DFT results

Calculations on VPt (P4/mmm) (+3% biaxial strain in the (100) plane) with PET-OMat-S (machine-learned potential) yield an atomic volume of 15.0 A^3/atom. When unstrained VPt (P4/mmm) is measured, the volume is 14.08 Å³/atom (diffraction).
Calculations on monoclinic PtNiTe10 (#12) with DFT-r2SCAN yield an atomic volume of 29.5 A^3/atom.
With DFT-PBEsol, we obtain for monoclinic Zn3Hg2MgS6 (#8) an atomic volume of 21.6 A^3/atom.
With rev-vdW-DF2, we obtain for trigonal Sb4S3Se2Te (#156) an atomic volume of 27.2 A^3/atom.